[r2SCAN with HSE06's shift] a-B₅₂H₂₃N₁₅Si₁₀ (ρ = 2.345 g/cm³) (remark: a learned potential made the glass; this method failed a lab check: refractive index): n (λ = 633 nm) = 2.759
[r2SCAN+D4] tetragonal AgCuAl₃(110) surface (I4mm, no. 107), film 5.9 angstroms in thickness: surface energy = 1.4 J/m^2
[r2SCAN meta-GGA] rhombohedral Mn₃CoGe₄ (R3, no. 146): formation energy from the elements = 0.0 eV/atom
[MACE-MPA-0 (machine-learned potential)] rhombohedral Pd₃O₈ (R3̄, no. 148): mean atomic volume = 12 Å3/atom
[r2SCAN+rVV10 with HSE06 band edges] trigonal CdZnTe₂ (P3m1, no. 156), Te-on-Zn antisite defect, at the chemical potential limit most favorable to the defect (remark: further charges may be stable): formation energy (charge +2, Fermi level at VBM) = 1.16 eV, formation energy (charge +1, Fermi level at VBM) = 1.09 eV, formation energy (charge 0, Fermi level at VBM) = 1.30 eV, formation energy (charge -1, Fermi level at VBM) = 2.49 eV, formation energy (charge -2, Fermi level at VBM) = 3.57 eV
[HSE06 hybrid DFT] CaIr2GaP (P4/nmm): calculated E_gap = 0.0 eV
[BLYP] LaNiAu2 (Cmcm), (001) surface, 15.0 Å film: D(E) averaged from about 0.2 eV below to about 0.2 eV above EF = 0.488 states/eV per atom
[r2SCAN meta-GGA] hexagonal SrLaPd₂P₂ (P6₃/mmc, no. 194): bulk modulus B0 = 91 GPa
[r2SCAN meta-GGA] orthorhombic CaBiGaB₂O₇ (Cmm2, no. 35): stiffness matrix element C44 = 72.4 GPa, stiffness matrix element C55 = 68.7 GPa, stiffness matrix element C66 = 67.1 GPa
[r2SCAN meta-GGA] monoclinic Y₄Zn (C2/m, no. 12): orbital-resolved DOS at EF for Y 4d (eV⁻¹ per Y atom) = 0.83, orbital-resolved DOS at EF for Zn 3d (eV⁻¹ per Zn atom) = 0.015
[HSE06 hybrid DFT] rhombohedral CsNa₂P (R3̄m, no. 166), fixed CsNa₂As cell: calculated E_gap = 0.8 eV
[r2SCAN meta-GGA] BiRhS2 (R-3m): NN Rh–S separation = 2.37 Å, NN Bi–S separation = 2.83 Å
[r2SCAN meta-GGA] double perovskite Sr₂CuWO₆: average QTAIM atomic volume of Sr = 15.8 Å³, average QTAIM atomic volume of Cu = 8.8 Å³, average QTAIM atomic volume of W = 8.4 Å³, average QTAIM atomic volume of O = 12.6 Å³
[PET-MAD-S 1.6 (machine-learned potential)] orthorhombic Ru₃CdAl₄ (Pmmm, no. 47): softest optical mode frequency at q = 0 (negative if unstable) = 108.6 cm-1
[r2SCAN meta-GGA] cubic Mg₃MnNi₂ (Fd3̄m, no. 227): magnetic moment per atom = 0.6 μB per atom
[HSE06 hybrid DFT] tetragonal RbPdAsS₄ (I4/mcm, no. 140): calculated Eg^dir = 2.81 eV, calculated band gap in the presence of spin-orbit coupling = 2.62 eV
[DFT (PBEsol)] rhombohedral Nb₂Mn₃Be (R3̄m, no. 166): modulus of rigidity (G) = 99 GPa, elastic modulus (E) = 261 GPa
[r2SCAN meta-GGA] orthorhombic CaAg₂ZnGa (Imm2, no. 44): absorption cross section per unit volume of a small sphere in water from 400 to 700 nm = 25 μm²/μm³, absorption cross section per unit volume of a small sphere in water from 700 to 1350 nm = 3.7 μm²/μm³
[HSE06 hybrid DFT] IrGe (P21/c): mean atomic volume = 15 Å3/atom [experiment: IrGe (Pnma): volume 15.37 Å³/atom (diffraction)]
[r2SCAN meta-GGA] rhombohedral Zr₂(PO₄)₃ (R3̄c, no. 167): NN P–O separation = 1.53 Å, NN Zr–O separation = 2.06 Å
[vdW-DF] Zr2ScRu3 (Immm): calculated E_gap = 0.0 eV
[r2SCAN+rVV10 and r2SCAN] tetragonal AgMg₂GaTe₄ (I4̄2m, no. 121): most intense Raman peak = 139 cm-1, percent area of the most intense Raman band = 34, absolute Raman efficiency of the dominant peak = 1800 ×10⁻⁹ per cm per sr, combined scattering efficiency of all Raman-active modes = 5300 ×10⁻⁹ per cm per sr, Tr(ε∞)/3 = 6.75
[HSE06 hybrid DFT] monoclinic FeVSe₄ (Cm, no. 8): calculated E_gap = 0.0 eV
[PET-MAD-S 1.6+D3(BJ) (machine-learned potential)] triclinic SiGe₃S₆Se₂ (P1, no. 1) (remark: doubtful: it relaxed to a cell whose proportions differ from the given one's by over 8%): bulk modulus B0 = 14 GPa
[r2SCAN meta-GGA] Ni2Pd5Cu (I4/mmm): average QTAIM atomic volume of Ni = 11.2 Å³, average QTAIM atomic volume of Pd = 15.3 Å³, average QTAIM atomic volume of Cu = 11.0 Å³
[r2SCAN+rVV10] monoclinic As₄TeSe₅ (Cm, no. 8): ρ = 5.41 g/cm³, formation energy with respect to competing phases = 9 meV/atom, atomization energy per atom = 2.92 eV/atom
[vdW-DF-cx] wurtzite ZnO (P63mc): isotropic modulus of rigidity = 38.8 GPa, polycrystalline elastic modulus E = 107 GPa, Poisson's ratio of a randomly oriented polycrystal = 0.374, C11 = 196 GPa, C12 = 121 GPa, C13 = 106 GPa [experiment: shear modulus 45.5 GPa (298 K, isotropic average from single-crystal elastic constants), Young's modulus 127 GPa, Poisson's ratio 0.358 (hexagonal, polycrystal, 293 K), C11 209 GPa (single crystal), C12 121 GPa (wurtzite), C13 105.1 GPa (single crystal, 300 K)]
[DFT (PBEsol)] SnSiC2 (Cm): formation energy from the elements = 0.6 eV/atom
[r2SCAN meta-GGA] triclinic RhSi₃As₂ (P1, no. 1): stiffness matrix element C11 = 208 GPa, stiffness matrix element C12 = 73.8 GPa, stiffness matrix element C13 = 83.2 GPa, stiffness matrix element C22 = 245 GPa, stiffness matrix element C23 = 46.9 GPa, stiffness matrix element C33 = 173 GPa
[BEEF-vdW] trigonal Cd₃ZnS₃Te (P3m1, no. 156), (0001) biaxial strain, ε = +3%: total energy per atom referenced to zero strain = 10.15 meV/atom, average in-plane stress (tensile positive) = 2.053 GPa
[r2SCAN meta-GGA] SrGe4O9 (P321), at 600 K: κ-weighted median phonon group velocity for transport along the least conductive direction = 1.2 km/s, median lifetime of the phonons responsible for heat conduction along the hardest heat-flow direction = 1.6 ps
[r2SCAN meta-GGA] hexagonal CuIn₃Ga₃Ge₂ (P6̄2m, no. 189): orbital-resolved DOS at EF for Ge 4p (eV⁻¹ per Ge atom) = 0.39